Computed values

According to PET-OMAD-S (machine-learned potential), Ca1 Se3 [No. 7] (remark: without LO-TO splitting) has a highest optical phonon frequency at Γ of 248 cm⁻¹.
At the DFT (r2SCAN) level, As2 Mg2 Pd3 [No. 12] shows an unscreened free-carrier plasma energy ħω_p of 4.02 eV, a lowest of the three principal unscreened plasma energies of 3.21 eV, a lowest bulk plasmon energy of 16.12 eV, a solar-weighted absorptance of an optically thick sample of 45 %, a light transmittance τ_v of a 10 nm layer of 32 % and a width of the hyperbolic frequency range of 0.00 eV.
According to DFT (r2SCAN), Cs1 F8 Hg2 Tl1 [No. 10] has a minimum Hg–F interatomic distance of 2.02 angstrom, a minimum Tl–F interatomic distance of 2.11 angstrom and a minimum Cs–F interatomic distance of 2.89 angstrom.
According to rVV10, In1 S1 Sb3 Te5 [No. 6] has a lowest zone-center optical phonon frequency (negative if imaginary) of 33.38 cm⁻¹.
According to DFT (PBEsol), Ag2 Ge1 Hg1 Te4 [No. 82] (under biaxial strain of +1.5% in the (001) plane) has a strain energy of 1.615 meV per atom and a mean in-plane stress σ_∥ (positive = tensile) of 0.560 GPa.
At the DFT (r2SCAN) level, As1 Ru5 Ta2 [No. 55] shows an unscreened free-carrier plasma energy ħω_p of 2.57 eV, a lowest of the three principal unscreened plasma energies of 2.20 eV, a solar-weighted absorptance of an optically thick sample of 43 %, a light transmittance τ_v of a 10 nm layer of 14 %, a width of the hyperbolic frequency range of 0.00 eV and an average interband dielectric loss factor ε″ over the 800–2500 nm band of 36.
At the DFT (PBEsol) level, Li1 Ni1 Pd1 Sb1 [No. 129] shows a volume of 14.1 Å^3/atom.
According to r²SCAN+rVV10, Ag1 Sn3 Te4 [No. 13] has a volume of 29.4 Å^3/atom.
At the r²SCAN+U level, Mg30AlVO32 [P4/mmm] shows a single-crystal elastic constant C11 of 311 GPa, a single-crystal elastic constant C12 of 90.6 GPa, a single-crystal elastic constant C13 of 98.9 GPa, a single-crystal elastic constant C33 of 285 GPa, a single-crystal elastic constant C44 of 144 GPa and a single-crystal elastic constant C66 of 153 GPa.
According to DD-RSH-CAM, interstitial Y in α-YSF [P4/nmm] (remark: further charges may be stable) has a charge-state transition level (3+/2+) referenced to the VBM of 2.56 eV, a charge-state transition level (3+/2+) under the CBM of 0.21 eV, a charge-state transition level (2+/1+) referenced to the VBM of 2.68 eV, a charge-state transition level (2+/1+) under the CBM of 0.09 eV, a charge-state transition level (1+/0) referenced to the VBM of 2.75 eV and a charge-state transition level (1+/0) under the CBM of 0.02 eV.
According to DFT (r2SCAN), Rb3La2YO6 [C2/m] has an effective hole mass along a direction 11° from the a axis of 2.1 m_e, a hole eff. mass (b direction) of 3.0 m_e and a valence-band hole effective mass at an angle of 11° to the reciprocal axis c* of 15 m_e.
At the HISS level, the (11-20) surface of La2CoSi [R3m] (4.0 Å film) shows a calculated band gap of 0.00 eV.
According to LAK, chalcopyrite ZnGeP2 [I-42d] has a volume of 20.7 Å^3/atom. Measurements on ZnGeP2 (I-42d) find a volume of 20.05 Å³/atom (diffraction).
According to DFT (PBEsol), F1 S2 Ta1 [No. 74] has a volume of 22.9 Å^3/atom.
According to r²SCAN+rVV10, Ag1 Na2 Sb1 [No. 63] has a m_e* (DOS) of 0.55 m_e, an effective density of states in the conduction band at room temperature of 1e+19 per cm³, an energy difference between the first and second conduction bands of 0.01 eV, an effective mass of a hole (m*_h) of 0.54 m_e, a hole density-of-states effective mass of 0.57 m_e and a hole effective density of states (Nv) at room temperature of 1.1e+19 per cm³.
According to DSH, Nb1 O4 Sc1 [No. 65] (+0.8% strain applied along the [100] axis) has a calculated band gap of 4.27 eV. Experimentally, unstrained Nb1 O4 Sc1 (monoclinic wolframite-type, P2/c) has a band gap of 4.8 eV (powder, UV-vis diffuse reflectance).
At the r²SCAN with HSE06 band edges level, N_O in O4 Pd1 S1 [No. 15] (at (0.17, 0.06, 0.79), Wyckoff 8f, defect E_form minimized over allowed chemical potentials) shows an energy of formation for net charge +1 with the electron chemical potential at the VBM of 2.81 eV, an energy of formation for net charge 0 with the electron chemical potential at the VBM of 3.27 eV and an energy of formation for net charge -1 with the electron chemical potential at the VBM of 5.42 eV.
According to hybrid DFT (HSE06), Cl4 Cs2 F2 Mn1(1 0 0) [No. 139] (d_slab = 13.8 Å) has an average nearest-neighbor distance of 2.351 angstrom, a z_max − z_min of the slab's atomic positions of 13.42 angstrom and a minimum interatomic distance of 1.794 angstrom.
At the r²SCAN+rVV10 level, P-3m1 Sb2Te(0001) grown on Pnma Ca3SiO(110) (remark: this method failed a lab check: work of separation) shows an interfacial work of separation of 1.19 J/m^2.
At the DFT (r2SCAN) level, Al2 Mg3 Pd4 [No. 164] shows a minimum Pd–Al interatomic distance of 2.64 angstrom and a minimum Mg–Pd interatomic distance of 2.66 angstrom.
At the r²SCAN+SOC level, VWSb [I4/mmm] shows an orbital moment of W for c-axis magnetisation of -0.011 μB, a m_L(V) with spins along the a direction of -0.031 μB and a m_L(W) with spins along the a direction of -0.005 μB.
According to DFT (r2SCAN), Ga1 Mg1 Sn2 [No. 123] has a minimum Ga–Sn interatomic distance of 3.16 angstrom and a minimum Mg–Sn interatomic distance of 3.16 angstrom.
According to DFT (r2SCAN), Al3 Ga6 Mg1 [No. 11] has a N_4s(E_F) of Ga in states/(eV·Ga atom) of 0.12, a N_4p(E_F) of Ga in states/(eV·Ga atom) of 0.28 and a N_3p(E_F) of Al in states/(eV·Al atom) of 0.23.
According to r²SCAN+rVV10, ordered BaSe0.5S0.5(10-17) [No. 166] (outermost layer half a plane of S, subsurface Ba) has an outward displacement of the outermost S atoms relative to the slab centre of -0.19 angstrom.
According to r²SCAN+U, Cu3ZnFe4O12 [Im-3] has a reflectance at a wavelength of 450 nm of 30 %, a reflectance at a wavelength of 550 nm of 26 %, a reflectance at a wavelength of 633 nm of 28 % and a reflectance at a wavelength of 650 nm of 29 %.
At the linear response in r²SCAN level, B2 C1 Sc2 [No. 166] (spin-orbit: if heavy) shows an EPC constant λ of 0.37.
According to r²SCAN with HSE06 band edges, v_Zn in S4 Y2 Zn1 [No. 62] has a N_unpaired (q = +4) of 0.00, a N_unpaired (q = +3) of 1, a N_unpaired (q = +2) of 0.00, a N_unpaired (q = -1) of 1 and a N_unpaired (q = -2) of 0.00.
According to OFR2, Hf1 W3 [No. 123] has a DOS near E_F (about ±0.2 eV) of 0.819 states/eV per atom and an average Fermi velocity of 5.714 10⁵ m/s.
At the r²SCAN+rVV10 level, Br3 Cs1 Cu1(0 1 1) [No. 20] (outermost layer half a plane of Br, subsurface CuBr) shows an outward displacement of the outermost Br atoms relative to the slab centre of 0.17 angstrom.
At the DFT (r2SCAN) level, Ga1 In2 Zr3 [No. 123] shows a bulk resistivity × MFP, c direction of 41.03 10⁻¹⁶ Ω m².
At the DFT (r2SCAN) level, Na5Pr4Ge4O16F [I-4] shows a sodium phonon band centre of 153 cm⁻¹, a praseodymium phonon band centre of 149 cm⁻¹, a germanium phonon band centre of 302 cm⁻¹, an oxygen phonon band centre of 421 cm⁻¹ and a fluorine phonon band centre of 238 cm⁻¹.
According to DFT (r2SCAN), Ag1 Pd8 V2 [No. 12] has a volume of 14.9 Å^3/atom.